Calculated properties

DFT-r2SCAN predicts that SrAgI5Br (P1) has a theoretical bandgap of 0.00 eV. DFT-r2SCAN predicts that YPt4In4 (P63/mmc) has an average Bader charge of Y of 1.84 e, an average Bader charge of Pt of -1.16 e and an average Bader charge of In of 0.70 e. r2SCAN + spin-orbit coupling predicts that intermetallic V3Mn2Rh (P4/mmm, tetragonal) has a MAE per unit volume of -0.49 MJ/m³, a magnetocrystalline anisotropy energy of -0.050 meV per magnetic atom and a spin part of the magnetisation of 0.11 T. r2SCAN+rVV10 predicts that V2MoS6 (C2/m) has a V/N of 17.3 Å3/atom. the RPA on a second structure type (on r2SCAN's orbitals) gives lithium aluminum oxide (LiAlO2) (I-42d, tetragonal) (type: NaFeO2) a RPA total energy of the α-NaFeO2-type polymorph relative to this structure of -40 meV per atom and an abs(ΔE_RPA) relative to the alpha-NaFeO2-type phase of 40 meV per atom. r2SCAN shifted to the HSE06 gap gives K3TcO5 (P3121) an absorption threshold for vertical transitions at α = 1 μm⁻¹ of 3.42 eV, a theoretical absorption threshold measured from the band-gap energy of 0.04 eV, an absorption threshold for vertical transitions at α = 10 μm⁻¹ of 3.57 eV, an absorption coefficient at 589 nm from direct transitions of 0.00 per μm and a theoretical maximum power conversion efficiency of a 0.5 μm thick solar cell from direct absorption of 1.6 %. r2SCAN + spin-orbit coupling gives FeRh5 (Cmmm) a MAE per unit volume of 0.72 MJ/m³ and a magnetocrystalline anisotropy energy of 0.37 meV per magnetic atom. DFT-r2SCAN predicts that SrYCuS3 (Pnma) has a hull distance of 0.0 meV per atom, a cohesive energy of 5.07 eV/atom and a density ρ of 4.26 g/cc. DFT-PBEsol predicts that intermetallic MgCo2Al3 (P4/mmm, tetragonal) (remark: without LO-TO splitting) has a highest phonon wavenumber at q = 0 (without LO–TO splitting) of 375 1/cm. DFT-HSE06 predicts that SrLaAs2O8 (I-4, tetragonal) has a largest absolute integrated magnetization in any O atomic sphere of 0.14 μB. r2SCAN+rVV10 shifted to the HSE06 gap predicts that cesium silver chloride (Cs2AgCl3) (Pnma, orthorhombic) has a long-wavelength limit of the optical refractive index n∞ of 1.69, an ε_inf of 2.85, an index of refraction at 589 nm of 1.71, an optical anisotropy Δn in the long-wavelength limit of 0.013, a double refraction for 589 nm light of 0.017 and an Abbe value of 40. r2SCAN+U and HSE06 predicts that calcium cobalt scandium oxide (Ca5Co2Sc2O12) (C2, monoclinic) has a C11 of 201 GPa, a C12 of 70.5 GPa, a C13 of 90.4 GPa, a C22 of 190 GPa, a C23 of 69.7 GPa and a C33 of 233 GPa. r2SCAN with HSE06 band edges gives Mg on La's site in Sr2LaGaO5 (Fmmm) a transition level ε(0/1-) measured from the VBM of 1.11 eV and a transition level ε(0/1-) measured down from the CBM of 3.88 eV. DFT-r2SCAN gives B19 IrW a V/N of 14.9 Å3/atom. As measured, IrW (Pmma) has a volume of 14.78 Å³/atom (diffraction). r2SCAN+rVV10 predicts that mercury indium iodide (HgInI) (P3m1, trigonal) has a distance between the nearest mercury and indium atoms of 3.04 Å and a distance between the nearest indium and iodine atoms of 3.32 Å. r2SCAN + spin-orbit coupling gives electrons in GaCuTeSe (I212121, orthorhombic) (remark: The undoped crystal's own electrons and holes change the coefficient by 10 μV/K or more up to 10¹⁸ per cm³ at 900 K, and the second set's often at heavier doping and lower temperature too. Those values hang on the gap, and on giving electrons and holes the same relaxation time. r2SCAN usually makes a gap too narrow. HSE06 gives these bands a gap of 1.09 eV) a 300 K Seebeck coefficient when doped to 1e+18 carriers per cubic centimeter of -179 μV K⁻¹, a 300 K Seebeck coefficient when doped to 1e+19 carriers per cubic centimeter of -62 μV K⁻¹ and a 300 K Seebeck coefficient when doped to 1e+20 carriers per cubic centimeter of -53 μV K⁻¹. DFT-r2SCAN predicts that Ru with Tc in solid solution has a concentration coefficient of the stacking fault energy (SFE) of 0.334 mJ/m² per at.%, a γSF of the pure metal of 702.062 mJ/m² and an excess volume per solute atom of 0.577 Å³. DFT-r2SCAN gives ordered Sr0.5Ca0.5PdZn (P-3m1, trigonal) an enthalpy of formation of -0.58 eV/atom. DFT-PBEsol gives KCsCAs2 (C2/m, monoclinic) (superlattice with 2/2 periodicity) an enthalpy of formation of 0.06 eV/atom. r2SCAN+rVV10 predicts that Na3YBr6 (P21/c) has a hole effective mass at 5 degrees from the direction perpendicular to the ab plane of 1.1 m_0, a hole effective mass at 5° from the a axis of 5.2 m_0 and a hole effective mass along b of 7.4 m_0. r2SCAN with HSE06 band edges predicts that Al vacancy in zinc-blende AlAs (F-43m) (in the growth that favours it most) has a formation energy at the VBM for charge state +1 of 2.75 eV, a formation energy at the VBM for charge state -1 of 4.01 eV, a formation energy at the VBM for charge state -2 of 5.10 eV and a formation energy at the VBM for charge state -3 of 6.74 eV. SCAN gives strontium tin selenide (SrSn2Se4) (Fdd2, orthorhombic) (remark: it relaxed far from the starting structure) an a of 21.232 Å, a unit cell dimension b of 21.249 Å and a lattice parameter c of 15.223 Å. Experiment gives SrSn2Se4 (Fdd2) a = 21.892, b = 21.893, c = 13.547 Å (293 K, diffraction, on the paper's own axes). r2SCAN with HSE06 band edges gives Li vacancy in Li7TaO6 (R3) (site 9b at 0.02 0.73 0.56) (remark: further charges may be stable) a number of unpaired electrons in the 0 charge state of 1 and a number of unpaired electrons in the -1 charge state of 0.00. r2SCAN+rVV10 and r2SCAN predicts that Ag3NbTe2Se2 (Cmm2) (remark: signs depend on the cell's orientation) has a piezoelectric constant e15 of -0.09 C/m², a piezoelectric constant e24 of 0.10 C/m², a piezoelectric constant e31 of -0.04 C/m², a piezoelectric constant e32 of 0.10 C/m² and a piezoelectric constant e33 of 0.03 C/m². r2SCAN+rVV10 gives a cubic RuAl(110)/cubic La2O3(110) junction a shortest film–substrate distance of 1.77 Å and an interface dipole barrier of 2.54 eV. r2SCAN+rVV10 predicts that a cubic TaC(100)/cubic TmAu(100) junction has a work of separation of 2.81 J m-2, a shortest film–substrate distance of 2.46 Å and a contact potential difference (CPD) of -0.07 eV. r2SCAN with hybrid band edges predicts that Ba0.6Zr0.4O1.4 on a GaN substrate (remark: a learned potential made the glass) has a valence band offset (VBO, barrier for holes) of 0.266 eV. DFT-r2SCAN predicts that iron germanide (FeGe2) (Pmmm, orthorhombic) has a maximum local magnetic moment of 1.95 μB, a volume magnetization μ0M of 0.45 T, a Fermi-level spin polarization magnitude of 14 % and an energy change from FM to the most stable non-FM ordering of 10.1 meV per magnetic atom. Experimentally, FeGe2 (I4/mcm) has an ordered moment of 1.2 μB (for Fe). PBEsol+DMFT at 600 K gives alpha-V2Cu3O8 a magnetic-ion contribution to the states at the poorer edge of the DMFT gap (0 if there is no gap or a wide band sets it) of 41 %. N12-SX gives calcium tungsten oxide (Ca3WO6) (C2/m, monoclinic) a theoretical minimum vertical band gap of 4.829 eV. DFT-r2SCAN gives Mg3Zn4Ga2 (C2/m) a shortest Zn–Zn distance of 2.48 Å, a distance between the nearest zinc and gallium atoms of 2.52 Å and a distance between the nearest magnesium and zinc atoms of 2.83 Å. PET-OMat-S (machine-learned potential) gives In2AlAs2Sb (P-3m1) (remark: without LO-TO splitting) a highest phonon wavenumber at q = 0 (without LO–TO splitting) of 208 1/cm.